Computed values

r²SCAN gives BaPt$_2$O$_4$ [P-1] a largest site-resolved magnetic moment of 0.22 μ_B, a saturation magnetization of 0.00 T, an absolute spin polarisation at the Fermi level of 0.0 % and a magnetic energy difference ΔE = E$_{other}$ − E$_{FM}$ (lowest-energy other order) of -6 meV per magnetic atom.
r²SCAN gives Na$_2$Hg$_3$F$_{12}$ [P-1] (remark: the magnetic order is undecided) a largest site-resolved magnetic moment of 0.32 μ_B, a saturation magnetization of 0.00 T and a magnetic energy difference ΔE = E$_{other}$ − E$_{FM}$ (lowest-energy other order) of 0.0 meV per magnetic atom.
r2SCAN+U predicts that K$_2$MnMo$_2$O$_8$ [P1] (remark: the magnetic order is undecided) has a largest site-resolved magnetic moment of 4.17 μ_B, a saturation magnetization of 0.00 T and a magnetic energy difference ΔE = E$_{other}$ − E$_{FM}$ (lowest-energy other order) of -3 meV per magnetic atom.
r2SCAN+U predicts that Li$_6$Ni$_{13}$Si$_6$O$_{32}$ [P-1] (remark: the magnetic order is undecided) has a largest site-resolved magnetic moment of 1.70 μ_B and a saturation magnetization of 0.41 T.
r²SCAN gives NaEu$_2$Cl$_6$ [P-3] a largest site-resolved magnetic moment of 6.48 μ_B, a saturation magnetization of 0.71 T, an absolute spin polarisation at the Fermi level of 100 % and a magnetic energy difference ΔE = E$_{other}$ − E$_{FM}$ (lowest-energy other order) of 2 meV per magnetic atom.
r²SCAN gives RbMn$_3$O$_6$ [C2/m] a largest site-resolved magnetic moment of 3.18 μ_B and a magnetic energy difference ΔE = E$_{other}$ − E$_{FM}$ (lowest-energy other order) of -14 meV per magnetic atom.
GGA-PBE predicts that V$_2$Rh$_4$ZnGa [P4/mmm] has a largest site-resolved magnetic moment of 0.90 μ_B, a saturation magnetization of 0.24 T, an absolute spin polarisation at the Fermi level of 64 % and a magnetic energy difference ΔE = E$_{other}$ − E$_{FM}$ (lowest-energy other order) of 17 meV per magnetic atom.
GGA-PBE predicts that GdCuOSe [P4/nmm] has a largest site-resolved magnetic moment of 6.77 μ_B, a saturation magnetization of 0.00 T and a magnetic energy difference ΔE = E$_{other}$ − E$_{FM}$ (lowest-energy other order) of -7 meV per magnetic atom.
r²SCAN gives LuHfFe$_3$Co [R3m] a largest site-resolved magnetic moment of 2.58 μ_B, a saturation magnetization of 0.92 T, an absolute spin polarisation at the Fermi level of 1 % and a magnetic energy difference ΔE = E$_{other}$ − E$_{FM}$ (lowest-energy other order) of 157 meV per magnetic atom.
GGA-PBE gives Fe$_2$BeSi [Fm-3m] a largest site-resolved magnetic moment of 0.59 μ_B, a saturation magnetization of 0.34 T, an absolute spin polarisation at the Fermi level of 59 % and a magnetic energy difference ΔE = E$_{other}$ − E$_{FM}$ (lowest-energy other order) of 15 meV per magnetic atom.
r2SCAN+U predicts that 3R-silver nickel oxide (remark: the magnetic order is undecided) has a largest site-resolved magnetic moment of 1.26 μ_B, a saturation magnetization of 0.25 T, an absolute spin polarisation at the Fermi level of 100 % and a magnetic energy difference ΔE = E$_{other}$ − E$_{FM}$ (lowest-energy other order) of 4 meV per magnetic atom. In the lab, AgNiO2 (2H hexagonal, charge-ordered sqrt3 x sqrt3 cell, P6322) shows an ordered moment of 1.522 μB (for Ni, 4 K, neutron powder diffraction).
r²SCAN predicts that Li$_3$Co$_5$O$_{10}$ [C2/m] (remark: the magnetic order is undecided) has a largest site-resolved magnetic moment of 0.42 μ_B, a saturation magnetization of 0.00 T, an absolute spin polarisation at the Fermi level of 0.0 % and a magnetic energy difference ΔE = E$_{other}$ − E$_{FM}$ (lowest-energy other order) of -2 meV per magnetic atom.
r²SCAN predicts that Fe7Sn [Im-3m] has a largest site-resolved magnetic moment of 2.85 μ_B, a saturation magnetization of 2.08 T, an absolute spin polarisation at the Fermi level of 21 % and a magnetic energy difference ΔE = E$_{other}$ − E$_{FM}$ (lowest-energy other order) of 171 meV per magnetic atom.
r²SCAN predicts that NdMn2Si2 [I4/mmm] (remark: 4f moments left out) has a largest site-resolved magnetic moment of 3.42 μ_B, a saturation magnetization of 0.00 T, an absolute spin polarisation at the Fermi level of 0.0 % and a magnetic energy difference ΔE = E$_{other}$ − E$_{FM}$ (lowest-energy other order) of -82 meV per magnetic atom. Experiment gives NdMn2Si2 (I4/mmm) an ordered moment of 2.83 μB (for Nd, 1.6 K, neutron diffraction) and a saturation moment per atom of 1.03 μB (ThCr2Si2 type, powder, 4.2 K, at 20 kOe, Faraday method).
r²SCAN predicts that Lu2Mg2Co15 [P-3m1] has a largest site-resolved magnetic moment of 2.03 μ_B, a saturation magnetization of 1.13 T, an absolute spin polarisation at the Fermi level of 61 % and a magnetic energy difference ΔE = E$_{other}$ − E$_{FM}$ (lowest-energy other order) of 45 meV per magnetic atom.
r²SCAN predicts that CeIr$_5$Ge$_2$ [Immm] has a largest site-resolved magnetic moment of 0.53 μ_B, a saturation magnetization of 0.00 T, an absolute spin polarisation at the Fermi level of 0.0 % and a magnetic energy difference ΔE = E$_{other}$ − E$_{FM}$ (lowest-energy other order) of -2 meV per magnetic atom.